1. WVTe4 (space group No. 160): HSEsol net magnetization 0.2 μB per atom
2. LuWN3 (space group No. 15): DFT-LDA net magnetization 0.0 μB per atom
3. Ca3Mg6Si5 (space group No. 99): r2SCAN meta-GGA net magnetization 0.0 μB per atom
4. RaMoF6 (space group R-3m): PBEsol+SOC net magnetization 0.2 μB per atom
5. AuSbO2 (space group Cmcm): r²SCAN+rVV10 net magnetization 0.0 μB per atom
6. Hf2NiAl3 (space group No. 194): r2SCAN meta-GGA net magnetization 0.2 μB per atom
7. LiMg3Pb2 (space group No. 72): r2SCAN meta-GGA net magnetization 0.0 μB per atom
8. TiRuFe2 (space group No. 123), at the lattice parameters of VRuFe2: revTPSS net magnetization 0.7 μB per atom
9. Fe2IrO6 (space group No. 136): r²SCAN+U net magnetization 0.0 μB per atom
10. TaFeRuPt (space group Pmmm): r2SCAN meta-GGA net magnetization 0.7 μB per atom
11. Ni12IrCu3 (space group No. 123): r2SCAN meta-GGA net magnetization 0.5 μB per atom
12. Ca3Fe4Ga4 (space group I-43m): r2SCAN meta-GGA net magnetization 0.0 μB per atom
13. (H3O)Fe2O(AsF6)3F2 (space group No. 12): r²SCAN+U+rVV10 net magnetization 0.0 μB per atom
14. MnBeZn2O4 (space group I-42m), -2.4% uniaxial strain along [110], other dimensions held: r²SCAN+rVV10 net magnetization 0.6 μB per atom
15. Fe5SiB2 (space group No. 140): revTPSS net magnetization 1.1 μB per atom [measured: net moment 1.13 μB/atom (at 5 K, from the magnetisation in 5 T, on a polycrystal)]
16. SrLaFeTiO6 (space group No. 216): r²SCAN+U net magnetization 0.0 μB per atom
17. In2Ge2Te5 (space group No. 149): r²SCAN+rVV10 net magnetization 0.0 μB per atom
18. RbSrMnCl5 (space group No. 15): r²SCAN+U+rVV10 net magnetization 0.6 μB per atom
19. Fe8Co4GaGe3 (space group No. 215): r²SCAN-L net magnetization 1.3 μB per atom
20. Sc8RhAg2 (space group No. 12): r2SCAN meta-GGA net magnetization 0.1 μB per atom
21. FePt2Cu (space group No. 123): r2SCAN meta-GGA net magnetization 1.0 μB per atom
22. Ta3Tl2C2 (space group No. 194): r2SCAN meta-GGA net magnetization 0.0 μB per atom
23. K3Sr2RhO6 (space group No. 12): r2SCAN meta-GGA net magnetization 0.0 μB per atom
24. Mn4Pd5Pt4 (space group No. 87): r2SCAN meta-GGA net magnetization 0.0 μB per atom